{"formula": "UAsTe", "sg": "P4/nmm", "xc": "r²SCAN+rVV10", "plasma frequency [eV]": 3.55, "rms Fermi velocity [×10⁵ m/s]": 4.30, "resistivity times mean free path [×10⁻¹⁶ Ω m²]": 29.4, "lowest plasma frequency [eV]": 0.65, "highest plasma frequency [eV]": 4.32, "resistivity times mean free path along best axis [×10⁻¹⁶ Ω m²]": 20.6}
{"formula": "melt-quenched amorphous Hf28.2Al5.5Zr2.9O49.5N14", "xc": "r²SCAN+rVV10", "remark": "a learned potential made the glass; this method failed its lab check; its conductivities tend to be low", "Allen-Feldman thermal conductivity (100 K) [W/(m K)]": 0.400, "Allen-Feldman thermal conductivity (150 K) [W/(m K)]": 0.555, "Allen-Feldman thermal conductivity (200 K) [W/(m K)]": 0.675, "Allen-Feldman thermal conductivity (250 K) [W/(m K)]": 0.765, "Allen-Feldman thermal conductivity (400 K) [W/(m K)]": 0.913, "Allen-Feldman thermal conductivity (500 K) [W/(m K)]": 0.960}
{"formula": "Cr3P", "sg": "No. 223", "xc": "r²SCAN", "unscreened plasma energy of free electrons [eV]": 5.49, "lowest plasmon [eV]": 22.94, "sunlight absorbed by an opaque piece [%]": 36, "daylight through a 10 nm film [%]": 10, "mean interband ε2 from 800 to 2500 nm": 39}
{"formula": "MnNb4Te8", "sg": "P63/mmc", "xc": "r²SCAN+rVV10", "states at the Fermi level per eV per atom of its element (Mn 3d)": 0.15, "states at the Fermi level per eV per atom of its element (Nb 4d)": 0.55, "states at the Fermi level per eV per atom of its element (Te 5s)": 0.009, "states at the Fermi level per eV per atom of its element (Te 5p)": 0.13}
{"formula": "Sr3Ga2O6", "sg": "No. 139", "case": "vacancy on the Sr sublattice, crystallographic site 4e at (0, 0, 0.18), synthesis conditions most favoring the defect", "xc": "r²SCAN with HSE06 band edges", "remark": "further charges may be stable", "formation energy with Fermi level in mid gap [eV]": 2.41}
{"formula": "C13H17NO3", "sg": "P-1", "xc": "r²SCAN+rVV10", "shear modulus [GPa]": 5.8, "Young's modulus [GPa]": 15.0, "Poisson ratio": 0.31, "density [g/cm³]": 1.35, "hydrostatic bulk modulus [GPa]": 12.0, "universal anisotropy index": 2.5}
{"formula": "Ca2BiAlO6", "sg": "No. 14", "xc": "r²SCAN", "hole mass (at 12° from [10−1]) [m_e]": 3.1, "hole mass (at 24° from [101]) [m_e]": 4.5, "hole mass (along b) [m_e]": 5.3}
{"formula": "YNi5P2", "sg": "Immm", "xc": "r²SCAN", "field gradient Vzz (Y) [×10²¹ V/m²]": 2.59, "field gradient's asymmetry (Y)": 0.58, "field gradient Vzz (P) [×10²¹ V/m²]": 2.18, "field gradient's asymmetry (P)": 0.47}
{"formula": "InGa4As4Sb", "sg": "Imm2", "case": "(100) surface, 8.3 Å film", "xc": "HSE06", "calculated band gap [eV]": 1.34}
{"formula": "GeSeS", "sg": "No. 25", "xc": "r²SCAN+SOC", "remark": "The undoped crystal's own electrons and holes change the coefficient by 10 μV/K or more up to 10¹⁸ per cm³ at 300 K, up to 10¹⁹ at 600 K and up to 10²⁰ at 900 K, and the second set's often at heavier doping and lower temperature too. Those values, of which some even have their sign reversed, hang on the gap, and on giving electrons and holes the same relaxation time. r2SCAN usually makes a gap too narrow. HSE06 gives these bands a gap of 0.92 eV", "undoped conductivity over relaxation time (a, 300 K) [×10¹⁸ per Ω m s]": 0.012, "undoped conductivity over relaxation time (a, 600 K) [×10¹⁸ per Ω m s]": 0.63, "undoped conductivity over relaxation time (a, 900 K) [×10¹⁸ per Ω m s]": 3.0, "undoped conductivity over relaxation time (b, 300 K) [×10¹⁸ per Ω m s]": 0.0043, "undoped conductivity over relaxation time (b, 600 K) [×10¹⁸ per Ω m s]": 0.23, "undoped conductivity over relaxation time (b, 900 K) [×10¹⁸ per Ω m s]": 1.2}
{"formula": "Ca(SCN)2·2H2O", "sg": "No. 62", "xc": "r²SCAN+rVV10", "mean Bader basin volume (Ca) [Å³]": 12.2, "mean Bader basin volume (C) [Å³]": 11.3, "mean Bader basin volume (O) [Å³]": 16.3, "mean Bader basin volume (N) [Å³]": 21.0, "mean Bader basin volume (H) [Å³]": 2.3, "mean Bader basin volume (S) [Å³]": 27.7}
{"formula": "Sc2Co2Sn", "sg": "No. 15", "xc": "r²SCAN", "mean Bader charge (Sc) [e]": 1.50, "mean Bader charge (Co) [e]": -1.09, "mean Bader charge (Sn) [e]": -0.84}
{"formula": "Cs2TeOF4", "sg": "No. 63", "xc": "r²SCAN", "field gradient Vzz (F) [×10²¹ V/m²]": 9.10, "field gradient's asymmetry (F)": 0.28}
{"formula": "La2Cr2Ge2N", "sg": "C2/m", "xc": "r²SCAN+SOC", "orbital moments (spins along b, Cr) [μB]": -0.028}
{"formula": "C28H30N4O14S2", "sg": "P-1", "xc": "r²SCAN+rVV10", "electron density of states mass [m_e]": 11, "effective density of conduction states at 300 K [per cm³]": 9.5e+20, "distance to the next conduction band [eV]": 0.01, "hole mass [m_e]": 34, "hole density of states mass [m_e]": 10, "effective density of valence states at 300 K [per cm³]": 8.1e+20}
{"formula": "Ag6ZnAl", "sg": "No. 187", "xc": "r²SCAN", "resistivity times mean free path along worst axis [×10⁻¹⁶ Ω m²]": 12.8}
{"formula": "Bi2CoMnO6", "sg": "No. 15", "xc": "r²SCAN+U", "shear modulus [GPa]": 63.9, "Young's modulus [GPa]": 165, "Poisson ratio": 0.29, "density [g/cm³]": 8.74, "hydrostatic bulk modulus [GPa]": 128, "universal anisotropy index": 0.18}
{"formula": "CuAuZn2", "sg": "No. 139", "xc": "r²SCAN", "volume [Å³ per atom]": 14.1, "experiment": "CuAuZn2 (Fm-3m): volume = 14.38 Å³/atom (diffraction)"}
{"formula": "Sr2AuSbO6", "sg": "C2/m", "xc": "GGA-PBEsol", "static permittivity": 13.6}
{"formula": "Sc2Ni", "sg": "Fd-3m", "xc": "r²SCAN", "bulk modulus [GPa]": 90}
{"formula": "hexagonal Na3Bi", "sg": "No. 194", "xc": "r²SCAN+rVV10", "mean Bader charge (Na) [e]": 0.77, "mean Bader charge (Bi) [e]": -2.31}
{"formula": "AgHg2AlTe4", "sg": "I-42m", "case": "Al vacancy", "xc": "r²SCAN+rVV10 with HSE06 band edges", "transition level above valence band (-2/-3) [eV]": 0.81, "transition level below conduction band (-2/-3) [eV]": 0.16}
{"formula": "PtSbAs", "sg": "No. 198", "xc": "HSE06", "remark": "doubtful: it includes the strain energy of another functional's geometry", "energy of formation [eV per atom]": -0.65}
{"formula": "α-Mg2V2O7", "xc": "r²SCAN", "shear modulus [GPa]": 56.6, "Young's modulus [GPa]": 143, "Poisson ratio": 0.27, "density [g/cm³]": 3.39, "hydrostatic bulk modulus [GPa]": 101, "universal anisotropy index": 0.09, "experiment": "Mg2V2O7 (phase not stated): density = 3.1 g/cm³ (298 K)"}
{"formula": "Fe7Co", "sg": "No. 69", "case": "(110)-oriented surface, t_film = 5.9 Å", "xc": "r²SCAN", "density of states within about 0.2 eV of the Fermi level [states/eV per atom]": 0.883, "spin polarisation near the Fermi level [%]": -65.15, "largest spin moment on one atom [μB]": 3.065}
{"formula": "PrSF", "sg": "No. 129", "xc": "the study of doping limits (r²SCAN+rVV10, against HSE06's band edges)", "n-type doping limit below the conduction-band bottom [eV]": -1.29, "p-type doping limit above the valence-band top [eV]": -0.07, "higher doping limit [eV]": -0.07}
{"formula": "melt-quenched amorphous aluminum yttrium hafnium zirconium oxide (Al0.49Y0.24Hf0.18Zr0.09O1.635)", "xc": "r²SCAN+rVV10", "remark": "a learned potential made the glass", "density [g/cm³]": 5.146, "Young's modulus [GPa]": 125.418, "mean coordination of the cations": 5.391, "mean bond length [Å]": 2.037, "formation energy [eV/atom]": -3.519}
{"formula": "Ti4GeSiN2", "sg": "P-6m2", "xc": "r²SCAN", "energy of formation [eV per atom]": -1.30}
{"formula": "UZn2Ge2", "sg": "No. 139", "xc": "SevenNet-0 (machine-learned potential)", "remark": "without LO-TO splitting", "top optical phonon [cm⁻¹]": 247}
{"formula": "PdAu2In", "sg": "P3m1", "xc": "rSCAN", "density of states within about 0.2 eV of the Fermi level [states/eV per atom]": 0.353, "mean Fermi velocity [10⁵ m/s]": 7.816}
{"formula": "La2ScSnC", "sg": "No. 123", "xc": "r²SCAN", "interband ε2 (3 eV)": 14, "interband ε2 (5 eV)": 8.7}
{"formula": "CoTiO3", "sg": "No. 148", "case": "temp. 300 K", "xc": "r²SCAN+U", "lattice thermal conductivity [W/(m K)]": 10, "isotopically pure lattice thermal conductivity [W/(m K)]": 10, "lattice thermal conductivity in 100 nm grains [W/(m K)]": 6.2, "lattice thermal diffusivity [mm²/s]": 3.3, "isochoric heat capacity [MJ/(m³ K)]": 3.05, "heat capacity weighted anharmonic linewidth percent of frequency": 2.2}